Simulation summary

When cubic MgCNi3 in Pm-3m (biaxially strained by +2% in the (001) plane) is calculated with PBEsol, the DOS near E_F (about ±0.2 eV) is 0.869 states/eV per atom, the Drude plasma energy ħω_p averaged over directions is 3.266 eV, the ħω_p,ab is 3.275 eV, the ħω_p,c is 3.247 eV, the directionally averaged resistivity–mean free path product is 11.44 10⁻¹⁶ Ω m² and the ρλ figure of merit for basal-plane transport is 11.29 10⁻¹⁶ Ω m². As measured, unstrained MgCNi3 (Pm-3m) has a plasma energy of 2.11 eV (polycrystal, 300 K, Drude-Lorentz fit to infrared conductivity).
We ran PBEsol on ScTa2C3 in P-3m1 and found that its E_f is -0.75 eV atom⁻¹.
When monoclinic BaCr2Te4 in C2/m is calculated with r2SCAN (remark: the magnetic order is undecided), the net magnetic moment μ is 0.00 μB per atom.
We ran r2SCAN on tetragonal Sr2YbIn2H2 in I4/mmm and found that its mass per unit volume is 5.64 g/cm^3, its E_compound − E_competing phases is 13 meV per atom, its cohesive energy of the solid is 2.77 eV atom⁻¹ and its electronic density of states at the Fermi level N(E_F) is 0.43 per eV per atom.
We ran r2SCAN on tetragonal NaPtPb in P4/nmm and found that its net magnetic moment μ is 0.00 μB per atom.
We ran HSE06 on monoclinic Rb3GeOS2 in C2/m and found that its calculated VBM–CBM gap is 3.16 eV.
We ran r2SCAN on tetragonal KLi2LaF6 in P4/mmm and found that its mass per unit volume is 4.36 g/cm^3, its E_compound − E_competing phases is 39 meV per atom and its cohesive energy of the solid is 4.97 eV atom⁻¹.
When RuIrAgCu in P3m1 is calculated with LDA, the DOS near E_F (about ±0.2 eV) is 0.740 states/eV per atom and the mean carrier speed at the Fermi energy is 4.739 10⁵ m/s.
We ran r2SCAN on orthorhombic CsGeSi4B in Ama2 and found that its mass per unit volume is 3.85 g/cm^3, its E_compound − E_competing phases is 167 meV per atom, its cohesive energy of the solid is 4.14 eV atom⁻¹ and its electronic density of states at the Fermi level N(E_F) is 0.08 per eV per atom.
When GeSi3 in P3m1 (-1% biaxial strain in the (0001) plane) is calculated with PBEsol, the volume per atom is 20.2 Å³/atom.
We ran r2SCAN on cubic thorium monoselenide in Fm-3m and found that its volume per atom is 26.2 Å³/atom. Experimentally, ThSe (Fm-3m) has a volume of 25.35 Å³/atom (diffraction).
We ran r2SCAN+rVV10 on cubic magnesium orthogermanate in Fd-3m and found that its volume per atom is 9.9 Å³/atom. Experiment gives it a volume of 10.01 Å³/atom (diffraction).